First-principles data

Zr4CBi2N [P-3m1] by r²SCAN -> real permittivity ε′ at 633 nm -2.4, absorptive part ε2 of the complex permittivity for 633 nm light 16
tetragonal LaPt2Ga2 [I4/mmm, no. 139] by r²SCAN -> shortest Pt–Ga bond length 2.53 Å, shortest La–Pt bond length 3.32 Å
monoclinic Y6CuSe3S2 [C2/m, no. 12] by r²SCAN -> elastic constant C11 138 GPa, elastic constant C12 39.4 GPa, elastic constant C13 53.0 GPa, elastic constant C22 139 GPa, elastic constant C23 53.8 GPa, elastic constant C33 122 GPa
orthorhombic Y2PdSn6 [Cmmm, no. 65] by r²SCAN -> modulus of rigidity 39.2 GPa, elastic modulus (E) 98.7 GPa, negative ratio of transverse to axial strain 0.26, theoretical density 7.35 g/cm3, bulk modulus 68.0 GPa, Ranganathan–Ostoja-Starzewski anisotropy index 0.14
BiGaAsO6 [P-31c] by r²SCAN -> dip position in the reflection spectrum 720 nm, reflectance at the dip minimum 15 %
monoclinic CdSe2O5 [C2/c, no. 15] by r²SCAN -> electron density-of-states effective mass 1.9 m₀, 300 K effective density of conduction-band states NC 6.7e+19 cm^-3, energy offset of the second conduction band from the first 0.40 eV, hole effective mass 2.6 m₀, m*_DOS,h 5.3 m₀, effective density of states in the valence band at 300 K 3e+20 cm^-3
cubic V6PtGa [Pm-3, no. 200] by r²SCAN -> closest V–V contact distance 2.37 Å, shortest V–Pt bond length 2.67 Å, shortest V–Ga bond length 2.68 Å
rhombohedral Pu2Os3Si [R-3m, no. 166] by r²SCAN -> real permittivity ε′ at 633 nm -6.1, absorptive part ε2 of the complex permittivity for 633 nm light 30
trigonal TlYVCl6 [P-31c, no. 163] by r2SCAN+U+rVV10 -> conduction-band effective mass parallel to the ab plane 3.0 m₀, electron m* (∥ c) 2.9 m₀
orthorhombic Ti4AlN2 [Cmcm, no. 63] by r²SCAN -> bulk modulus 185 GPa
Zn3MnS4 [P3m1] by r2SCAN+rVV10 -> modulus of rigidity 29 GPa, elastic modulus (E) 77 GPa
LaYFe2Ge4 [Pm] by r²SCAN -> elastic constant C46 -0.2 GPa
monoclinic MnP2O8 [C2/c, no. 15], at 600 K by r2SCAN+U -> median mean free path of heat carriers 13 nm, median group velocity of heat-carrying phonons 3.5 km s⁻¹, median phonon lifetime (heat-carrying modes) 3.3 ps
tetragonal Hf4Au2AlIn [P4/nmm, no. 129], 2 + 2 superlattice by PBEsol -> heat of formation -0.40 eV atom⁻¹
C10H12F6O6 [P21/c] by r2SCAN+rVV10 -> ⟨q_Bader⟩(C) 0.92 e, ⟨q_Bader⟩(H) 0.17 e, ⟨q_Bader⟩(O) -1.19 e, ⟨q_Bader⟩(F) -0.68 e
tetragonal Li2CaSiO4 [I-42m, no. 121] by r²SCAN -> Si 3p orbital occupancy per atom 0.9, occupied Si 3p band centre relative to the VBM -3.56 eV, O 2p orbital occupancy per atom 5.3, occupied O 2p band centre relative to the VBM -1.95 eV
monoclinic CuSO4 [C2/c, no. 15] by r²SCAN -> electron density-of-states effective mass 18 m₀, 300 K effective density of conduction-band states NC 1.9e+21 cm^-3, separation between the lowest conduction band and the next one of the same spin 3.42 eV, hole effective mass 6.4 m₀, m*_DOS,h 8.1 m₀, effective density of states in the valence band at 300 K 5.7e+20 cm^-3
hexagonal MoNi3 [P6_3/mmc, no. 194] by EAM (force field) -> atomic volume 11.9 Å^3/atom; vs measured: MoNi3 (Pmmn): volume 11.90 Å³/atom (diffraction)
SnP4O11 [P-1] by r²SCAN -> energy above the convex hull 26 meV per atom, atomisation energy per atom 5.12 eV atom⁻¹, theoretical density 3.07 g/cm3, formation energy with SOC -2.112 eV atom⁻¹
K3NpF8 [I4/mmm] by r²SCAN -> Np magnetic moment 1.79 μB
orthorhombic Ag2GeO3 [P2_12_12_1, no. 19] by r2SCAN + SOC (remark: The undoped crystal's own electrons and holes change the coefficient by 10 μV/K or more up to 10¹⁹ per cm³ at 600 K and up to 10²⁰ at 900 K, and the second set's often at heavier doping and lower temperature too. Those values, of which some even have their sign reversed, hang on the gap, and on giving electrons and holes the same relaxation time. r2SCAN usually makes a gap too narrow. HSE06 gives these bands a gap of 1.29 eV) -> undoped electrical conductivity over relaxation time along the a axis at 600 K 0.13 ×10¹⁸ per Ω m s, undoped electrical conductivity over relaxation time along the a axis at 900 K 0.97 ×10¹⁸ per Ω m s, intrinsic electrical conductivity in the b direction divided by the relaxation time at 300 K 0.00059 ×10¹⁸ per Ω m s, intrinsic electrical conductivity in the b direction divided by the relaxation time at 600 K 0.097 ×10¹⁸ per Ω m s, intrinsic electrical conductivity in the b direction divided by the relaxation time at 900 K 0.72 ×10¹⁸ per Ω m s
monoclinic NaAu2F7 [C2/c, no. 15] by r²SCAN -> shortest Au–F bond length 1.90 Å, shortest Na–F bond length 2.27 Å
monoclinic Ag2CdSiSe3S(0 0 1) surface [Cm, no. 8], terminated by a half-occupied layer of Ag, with 2 Se beneath, from the bulk band edges by HSE06 -> conduction band minimum below the vacuum level 3.78 eV
rhombohedral Co3Ni [R-3m, no. 166], -1.5% biaxial strain in the (0001) plane by PBEsol -> average DOS within approximately ±0.2 eV of the Fermi level 1.017 states/eV per atom, average electron speed at the Fermi level 3.256 10⁵ m/s, spin polarisation of the electronic states near the Fermi level -70.96 %, largest local magnetic moment (spin contribution) 1.714 μB, strain energy per atom 9.139 meV per atom, half-trace of the in-plane stress tensor (compression negative) -8.718 GPa
orthorhombic CaYIr6B4 [Pmmm, no. 47] by r²SCAN -> ⟨q_Bader⟩(Ca) 1.39 e, ⟨q_Bader⟩(Y) 1.70 e, ⟨q_Bader⟩(Ir) -0.57 e, ⟨q_Bader⟩(B) 0.08 e
rock-salt PbTe by r2SCAN+rVV10 -> ∂Eg/∂p -48.5 meV/GPa, computed band gap volume deformation potential 2.17 eV, computed direct band gap deformation potential ∂Eg,dir/∂ln V 2.17 eV, bulk modulus 44.8 GPa; vs measured: pressure slope of the gap -70 meV/GPa, bulk modulus 41.1 GPa (single crystal, 303.2 K, from single-crystal elastic constants)
tetragonal Ba2Au5Si2 [P4/mmm, no. 123] by r²SCAN -> D(EF) with spin-orbit interaction 0.32 per eV per atom
monoclinic Sr8Pd2Au [C2/m, no. 12] by r²SCAN -> shortest Sr–Au bond length 3.05 Å, shortest Sr–Pd bond length 3.07 Å
hexagonal Ba4SrGa5Sn(10-11) surface [P-6m2, no. 187], terminated by Ba (out of BaGa), with Sr (out of BaSr) and Ga3Sn beneath and, on the other side, terminated by Ba (out of BaSr), with Ga (out of BaGa) and BaGa beneath by r²SCAN -> mean specific surface energy 0.69 J m⁻², mean tensile surface stress τ (in-plane average) 0.8 N/m
tetragonal Zr4Ti7VMo4 [I4mm, no. 107], close pair by PBEsol -> average DOS within approximately ±0.4 eV of the Fermi level 1.431 states/eV per atom, defect–defect interaction energy (negative if attractive) 0.064 eV
triclinic C20H18Fe3N4O18 [P-1, no. 2] by r2SCAN+rVV10 -> elastic constant C44 31.0 GPa, elastic constant C55 8.1 GPa, elastic constant C66 8.9 GPa, elastic constant C14 -2.8 GPa, elastic constant C15 0.4 GPa, elastic constant C16 0.8 GPa
monoclinic Sr3Rh2Sb4 [C2/m, no. 12] by HSE06 -> computed Eg^SOC 0.00 eV